## K2CdFeF6 in I4/mmm, tetragonal
r2SCAN+U results
hole mass (in the ab plane): 37 m_e

## Cd(NH3)2Br2 in C2/m, monoclinic
r2SCAN+rVV10 results
field gradient Vzz (Cd): -17.8 ×10²¹ V/m²
field gradient's asymmetry (Cd): 0.06
field gradient Vzz (N): -5.13 ×10²¹ V/m²
field gradient's asymmetry (N): 0.04
quadrupole coupling size (N): 2.53 MHz
highest NQR line (N): 1.93 MHz

## Cu2RuO5 in P-1, triclinic
r2SCAN meta-GGA results
largest atomic moment: 1.03 μB
magnetisation: 0.00 T
size of the spin polarisation at Fermi level: 100 %

## c-boron nitride, nitrogen-site oxygen adjacent to an interstitial hydrogen atom
PBE0 results
transition level above valence band (+2/0): 2.85 eV

## HgMn3Cl8 in R-3m, rhombohedral
r2SCAN+U+rVV10 results
hole mass (in the ab plane): 2.4 m_e

## YbHgSn in P63mc, hexagonal
r2SCAN+SOC results
remark: The undoped crystal's own electrons and holes change the coefficient by 10 μV/K or more up to 10²¹ per cm³ at 300 K, up to 10²¹ at 600 K and up to 10²¹ at 900 K, and the second set's often at heavier doping and lower temperature too. Those values, of which some even have their sign reversed, hang on the overlap, and on giving electrons and holes the same relaxation time. r2SCAN can close a real gap
undoped Seebeck coefficient with scattering by density of states (300 K): -72 μV/K
undoped Seebeck coefficient with scattering by density of states (600 K): -83 μV/K
undoped Seebeck coefficient with scattering by density of states (900 K): -73 μV/K

## RbCuO2 in Cmcm, (110) surface, ending in Rb over 2 O, from the bulk band edges
r2SCAN meta-GGA results
surface ionization energy: 3.6 eV

## europium dicarbide (EuC2) in I4/mmm, tetragonal, +3% biaxial strain in the (001) plane
r2SCAN meta-GGA results
volume: 18 Å³ per atom
measured: unstrained EuC2 (C2/c): volume = 18.70 Å³/atom (298 K, diffraction)

## Hf4SnGe in P4/mcc
r2SCAN meta-GGA results
unscreened plasma energy of free electrons: 3.43 eV
least unscreened plasma energy over polarisations: 2.59 eV
lowest plasmon: 16.75 eV
sunlight absorbed by an opaque piece: 48 %
daylight through a 10 nm film: 28 %
width of hyperbolic range: 0.00 eV

## Ni7Pd5 in C2/m, monoclinic
HSE06 hybrid DFT results
calculated band gap: 0.0 eV

## Li2MnF5 in C2/c
r2SCAN+rVV10 results
largest spin moment on one atom: 3.422 μB

## ScWN3 in R3c
HSE06 hybrid DFT results
calculated band gap: 2.5 eV

## InAlBSb3 in Imm2, (010) surface, 4.2 Å film
HISS results
remark: doubtful: this k-mesh is coarse for a metal
surface electron affinity: 3.7 eV

## Bi/CdSe(10-10) Schottky junction
r2SCAN meta-GGA results
interface energy: 0.55 J/m²

## Ho2Te5 in Cmcm, orthorhombic
r2SCAN+rVV10 results
states at the Fermi level per eV per atom of its element (Ho 5d): 0.039
states at the Fermi level per eV per atom of its element (Te 5s): 0.014
states at the Fermi level per eV per atom of its element (Te 5p): 0.18

## Ni4SnAs3 in P-6m2, hexagonal
r2SCAN meta-GGA results
shear modulus: 53 GPa
Young's modulus: 141 GPa

## Na3Rh2VS6 in C2/m, monoclinic
r2SCAN meta-GGA results
hole mass (at 11° from a): 1.6 m_e
hole mass (along b): 2.7 m_e
hole mass (at 11° from the normal to the ab plane): 7.7 m_e

## Y3BiO6 in Cmc21, orthorhombic, CB electrons
r2SCAN+SOC results
highest power factor over relaxation time (300 K): 4.3 ×10¹⁰ W/(m K² s)
highest power factor over relaxation time (600 K): 11 ×10¹⁰ W/(m K² s)
highest power factor over relaxation time (900 K): 17 ×10¹⁰ W/(m K² s)

## C12H8Hg2I4N6 in P-1, triclinic, (11-1) face, terminated by H (out of CH3), with CH2 (out of CH3) and 2 C beneath
r2SCAN+rVV10 results
outer atoms move out from slab middle (H): 0.02 Å

## Pt3Pd4Au in C2/m, monoclinic, neutral antisite gold on the palladium sublattice (next to 3 Au, 4 Pd and 5 Pt), 32-atom cell
r2SCAN meta-GGA results
density of states within about 0.4 eV of the Fermi level: 1.388 states/eV per atom

## La5Mg4In in P4/mmm, tetragonal
r2SCAN meta-GGA results
mean Bader basin volume (La): 31.4 Å³
mean Bader basin volume (Mg): 30.0 Å³
mean Bader basin volume (In): 37.8 Å³

## Ba4IrAg in C2/c, monoclinic
r2SCAN meta-GGA results
states at the Fermi level per eV per atom of its element (Ba 5d): 0.39
states at the Fermi level per eV per atom of its element (Ir 5d): 0.11
states at the Fermi level per eV per atom of its element (Ag 4d): 0.010

## BaNbO2N in P4mm, tetragonal, at 600 K
r2SCAN meta-GGA results
median free path (heat carriers): 7.7 nm
median speed (heat carriers): 3.4 km/s
median lifetime (heat carriers): 3.5 ps

## HfTiMn in Imma, orthorhombic
r2SCAN meta-GGA results
magnon bandwidth: 189 meV